{"formula": "Au2Zr", "sg": "I4/mmm", "xc": "PET-OMAD-S (machine-learned potential)", "entropy at 298.15 K [J/(mol K)]": 127.44}
{"formula": "GaAg3Sr4", "sg": "Pmm2", "xc": "DFT (r2SCAN)", "energy above hull [meV/atom]": 30, "cohesive energy [eV/atom]": 2.64, "states at Fermi level [per eV per atom]": 0.67, "unenhanced Sommerfeld coefficient [mJ/(mol K²)]": 12.72, "density [g/cm³]": 4.90}
{"formula": "AuMgAs", "sg": "F-43m", "xc": "DFT (r2SCAN)", "energy above hull [meV/atom]": 43, "cohesive energy [eV/atom]": 3.11, "states at Fermi level [per eV per atom]": 0.11, "unenhanced Sommerfeld coefficient [mJ/(mol K²)]": 0.81, "density [g/cm³]": 8.17, "formation energy with spin-orbit coupling [eV/atom]": -0.461}
{"formula": "La8NTe3S3", "sg": "R-3m", "xc": "r²SCAN+rVV10", "energy above hull [meV/atom]": 78, "cohesive energy [eV/atom]": 5.56, "states at Fermi level [per eV per atom]": 0.33, "unenhanced Sommerfeld coefficient [mJ/(mol K²)]": 11.7, "density [g/cm³]": 5.89, "formation energy with spin-orbit coupling [eV/atom]": -1.868}
{"formula": "Zr2Y2O7", "sg": "C2/m", "xc": "DFT (r2SCAN)", "isochoric heat capacity (50 K) [J/(mol K)]": 37, "isochoric heat capacity (100 K) [J/(mol K)]": 97, "isochoric heat capacity (200 K) [J/(mol K)]": 176, "isochoric heat capacity (298 K) [J/(mol K)]": 216, "isochoric heat capacity (600 K) [J/(mol K)]": 256, "isochoric heat capacity (1000 K) [J/(mol K)]": 267, "expt.": "Zr2Y2O7 (Fm-3m): heat capacity 215.03 J/(mol K) (298 K)"}
{"formula": "pilsenite (Bi4Te3)", "sg": "R-3m", "xc": "PET-OMAD-S (machine-learned potential)", "lowest optical phonon at the zone centre (negative if imaginary) [cm⁻¹]": 35.45, "mean linear thermal expansion coefficient at 300 K [10⁻⁶/K]": 13.59, "mean Grüneisen parameter at 300 K": 1.171, "heat capacity at constant pressure at 300 K [J/(mol K)]": 174.93, "entropy at 298.15 K [J/(mol K)]": 372.12, "expt.": "standard entropy 385.2 J/(mol K) (powder, 298 K, EMF of concentration cells)"}
{"formula": "IrZrLa2P2O2", "sg": "P-4m2", "xc": "DFT (r2SCAN)", "energy above hull [meV/atom]": 96, "cohesive energy [eV/atom]": 6.45, "states at Fermi level [per eV per atom]": 0.18, "unenhanced Sommerfeld coefficient [mJ/(mol K²)]": 3.44, "density [g/cm³]": 7.24, "formation energy with spin-orbit coupling [eV/atom]": -2.304}
{"formula": "TaCoSr2O6", "sg": "Fm-3m", "xc": "r²SCAN+U", "vibrational entropy (50 K) [J/(mol K)]": 13, "vibrational entropy (100 K) [J/(mol K)]": 53, "vibrational entropy (200 K) [J/(mol K)]": 137, "vibrational entropy (298 K) [J/(mol K)]": 208, "vibrational entropy (600 K) [J/(mol K)]": 359, "vibrational entropy (1000 K) [J/(mol K)]": 480}
{"formula": "Zn2Ag3Cu3", "sg": "Pm", "xc": "DFT (r2SCAN)", "energy above hull [meV/atom]": 92, "cohesive energy [eV/atom]": 2.87, "states at Fermi level [per eV per atom]": 0.26, "unenhanced Sommerfeld coefficient [mJ/(mol K²)]": 4.80, "density [g/cm³]": 9.42}
{"formula": "SnSc6Se4", "sg": "Cmcm", "xc": "DFT (r2SCAN)", "energy above hull [meV/atom]": 40, "cohesive energy [eV/atom]": 4.89, "states at Fermi level [per eV per atom]": 0.64, "unenhanced Sommerfeld coefficient [mJ/(mol K²)]": 16.6, "density [g/cm³]": 4.93, "formation energy with spin-orbit coupling [eV/atom]": -1.477}
{"formula": "In3Mg9Ba", "sg": "C2/m", "xc": "DFT (r2SCAN)", "energy above hull [meV/atom]": 31, "cohesive energy [eV/atom]": 2.06, "states at Fermi level [per eV per atom]": 0.34, "unenhanced Sommerfeld coefficient [mJ/(mol K²)]": 10.4, "density [g/cm³]": 3.59}
{"formula": "a-FeZrCoSi (atomic ratio Fe:Zr:Co:Si = 71:14:9:6)", "xc": "DFT (r2SCAN)", "remark": "a learned potential made the glass; some cells are partly ordered", "vibrational entropy at 300 K [k_B per atom]": 3.63, "zero-point energy [meV/atom]": 36.1}
{"formula": "Cr5GeB2", "sg": "I4/mcm", "xc": "DFT (r2SCAN)", "energy above hull [meV/atom]": 39, "cohesive energy [eV/atom]": 4.39, "states at Fermi level [per eV per atom]": 0.28, "unenhanced Sommerfeld coefficient [mJ/(mol K²)]": 5.20, "density [g/cm³]": 6.72}
{"formula": "Pt2Mg4LaBa", "sg": "Amm2", "xc": "DFT (r2SCAN)", "energy above hull [meV/atom]": 28, "cohesive energy [eV/atom]": 3.68, "states at Fermi level [per eV per atom]": 0.57, "unenhanced Sommerfeld coefficient [mJ/(mol K²)]": 10.80, "density [g/cm³]": 6.40, "formation energy with spin-orbit coupling [eV/atom]": -0.640}
{"formula": "PtIrLa", "sg": "Imma", "xc": "DFT (r2SCAN)", "energy above hull [meV/atom]": 35, "cohesive energy [eV/atom]": 6.52, "states at Fermi level [per eV per atom]": 0.21, "unenhanced Sommerfeld coefficient [mJ/(mol K²)]": 1.53, "density [g/cm³]": 12.85, "formation energy with spin-orbit coupling [eV/atom]": -0.916}
{"formula": "AlZnCu2La", "sg": "I-4m2", "xc": "DFT (r2SCAN)", "energy above hull [meV/atom]": 59, "cohesive energy [eV/atom]": 3.67, "states at Fermi level [per eV per atom]": 0.82, "unenhanced Sommerfeld coefficient [mJ/(mol K²)]": 9.65, "density [g/cm³]": 6.47}